Computed values

formula; symmetry; case; method; remark; computed electronic band gap [eV]; expt.
cubic LaAlO3; Pm-3m; -1% biaxial strain in the (001) plane; HSE06@PBE; -; 4.9; unstrained LaAlO3 (amorphous): band gap = 5.6 eV
O7Sr2V2; C2/m, no. 12; (110) facet, film 5.9 angstroms in thickness; LDA+U; -; 3.5; bulk O7Sr2V2 (P-1): band gap = 2.97 eV (powder, UV-visible absorption edge)
As4Ga2MgSi; I-42m, no. 121; -; hybrid DFT (HSE06); -; 1.6; -
orthorhombic FeNdO3; -; r2SCAN+U relaxed structure; hybrid DFT (HSE06); 4f levels left out; 3.6; optical gap = 2.06 eV (orthorhombic)
L21 Cu2ZnAl; Fm-3m; -; DFT (r2SCAN); -; 0.0; -
InSiTe3; -; 2D sheet, ε_biax = +1.5% in plane; GW (G₀W₀@r2SCAN); -; 1.9; -
AlLiS2; P-4m2, no. 115; -; r2SCAN+rVV10; -; 3.6; -
Ir2Sn3; C2/c, no. 15; -; hybrid DFT (HSE06); -; 0.0; -
BiIn5S2Te7; Cm, no. 8; -; rVV10; doubtful: the gap is so narrow that the bands may be crossed or inverted; 0.0; -
Nb2Cr4Zn3C3; C2/c; -; DFT (r2SCAN); -; 0.0; -
Ir24O47; Amm2, no. 38; spin polarisation off; DFT (r2SCAN); -; 0.0; -
Br2ClIn2Tl; I4/mmm, no. 139; -; r2SCAN+rVV10; -; 1.3; -
Cl4I2TeTl2; I4/m, no. 87; -; sX-LDA; -; 2.1; -
C2N4Th; Fddd, no. 70; -; hybrid DFT (HSE06); -; 4.5; -
La2NiO6Tl; P21/c, no. 14; -; hybrid DFT (HSE06); -; 1.6; -
In2Sr; I41/amd, no. 141; -; vdW-DF-C09; -; 0.0; -